DFT-LDA predicts that Be5Co (space group F-43m) has an enthalpy of formation of -0.21 eV/atom.
r²SCAN+rVV10 predicts that Be(N3)Br (space group P2/c) has a volume per atom of 16.3 Å3/atom.
DFT (PBEsol) predicts that Tc6RuRh (space group P-6m2) has a minimum eigenvalue of the electron-phonon resistivity tensor ρe-ph at 300 K of 12.79 micro-ohm cm, a maximum-to-minimum directional resistivity ratio of 1.67, a ρph(77 K) from Ziman's resistivity formula of 2.12 micro-ohm cm, a phonon-limited temperature coefficient of resistivity α (300 K) of 0.37 % per K, a Drude relaxation time at 300 K of 6.8 fs and a ħω_p (PBEsol) of 6.40 eV.
rVV10 gives a (110) slab of Co2Pd (thickness ≈ 7 Å, indexed as {100} in the underlying cubic cell, Ir substituted for the outermost Pd) a density of states within about 0.2 eV of the Fermi energy of 1.275 states/eV per atom, a spin polarization around the Fermi energy of -54.62 % and a maximum site-projected spin moment of 1.815 μB.
In experiments on unstrained CdS (sphalerite, F-43m), the band gap is 2.42 eV (298 K). HSE06@PBE gives zinc-blende cadmium sulphide (biaxial ε∥ = +4.5%, (001) plane) a calculated lowest direct band-gap energy E_dir of 1.782 eV.
In experiments on TiNiSi (Pnma) at ambient pressure, the volume is 13.19 Å³/atom (diffraction). r2SCAN meta-GGA gives half-Heusler TiNiSi (5 GPa) a volume per atom of 13.8 Å3/atom.
DFT-LDA predicts that cubic calcium hexafluorozirconate (compare: mixture) has a band gap calculated within the local density approximation of 7.10 eV.
r²SCAN+rVV10 gives CsTlC4 (space group Immm) a volume per atom of 22.1 Å3/atom.
HSE06 hybrid DFT predicts that In2SeS (space group R3m) has a volume per atom of 30.6 Å3/atom.
DFT (PBEsol) predicts that ScInAlN3 (space group P3m1) has a ρ_calc of 5.932 g cm⁻³, an average nearest-neighbor distance of 2.169 Å, a lattice parameter a of 3.119 Å, a c of 7.601 Å and an average Al-site bond length (6 nearest neighbors) of 2.118 Å.
r²SCAN+rVV10 gives Rb2BaCdBi2 (space group Pmc2_1) a ρ_calc of 5.98 g cm⁻³, an E_compound − E_competing phases of -18 meV per atom and an E_coh of 2.41 eV/atom.
PET-OMAD gives strontium trisulfide (space group P-42_1m) an isochoric thermal pressure coefficient γV (ML potential, 300 K) of 3.02 MPa/K.
r2SCAN meta-GGA predicts that Ca3Rh4Sn4 (space group I-43m) has an enthalpy of formation of -0.69 eV/atom.
r2SCAN meta-GGA gives Ca3GeP (space group Pm-3m) an enthalpy of formation of -0.69 eV/atom.
DFT (PBE) gives Sr2CuF6 (space group Cmce) a magnetization M of 0.11 μ_B/atom.
r²SCAN+rVV10 gives VNICl3 (space group P-1) a magnetization M of 0.00 μ_B/atom.
DFT (PBEsol) gives Y2TcRu2Al (space group C2/m) (wavelength: 450, thickness: 10) a minimum ħω_p over polarizations of 3.92 eV, a reflectivity at 450 nm of 59 %, a plasmonic figure of merit −ε′/ε″ at 450 nm of 0.31, a L* of 82, an a* value of 1 and a b* of 1.
HSE06 hybrid DFT predicts that Tl2CdCl4 (space group P2_1/m) has a calculated direct gap Eg^dir of 4.49 eV.
DFT-LDA predicts that NbMo (space group Pm-3m) has an incompressibility of 242 GPa.
a learned potential, quasi-harmonic to first order, on a structure that the potential relaxed and DFT didn't predicts that YbLuNi2 (space group Fm-3m) has a direction-averaged linear CTE at 300 K (MLIP) of 12.7 10⁻⁶/K, a linear thermal expansivity α averaged over 300–1000 K with a machine-learned force field of 12.9 10⁻⁶/K, an average Grüneisen parameter at 300 K from a machine-learning potential of 1.57, a (∂P/∂T)_V at 300 K from a machine-learned interatomic potential of 3.56 MPa/K, an a-axis CTE at 300 K (MLIP) of 12.7 10⁻⁶/K and a coefficient of thermal expansion in the b direction at 300 K calculated with a machine learning interatomic potential of 12.7 10⁻⁶/K.
HSE06 hybrid DFT gives LiAgLu2Te4 (space group R3m) a magnetization M of 0.00 μ_B/atom.
DFT (PBEsol) predicts that LiTc2B2 (space group P4/mbm) has a magnetization M of 0.00 μ_B/atom.
r2SCAN meta-GGA gives Zr2Al2C3 (space group R-3m) a G of 140 GPa and a Young modulus of 338 GPa.
HSE06 hybrid DFT predicts that K2Mg3SiP4 (space group C222) has a calculated direct gap Eg^dir of 2.45 eV, a ρ_calc of 2.06 g cm⁻³ and an E_compound − E_competing phases of 29 meV per atom.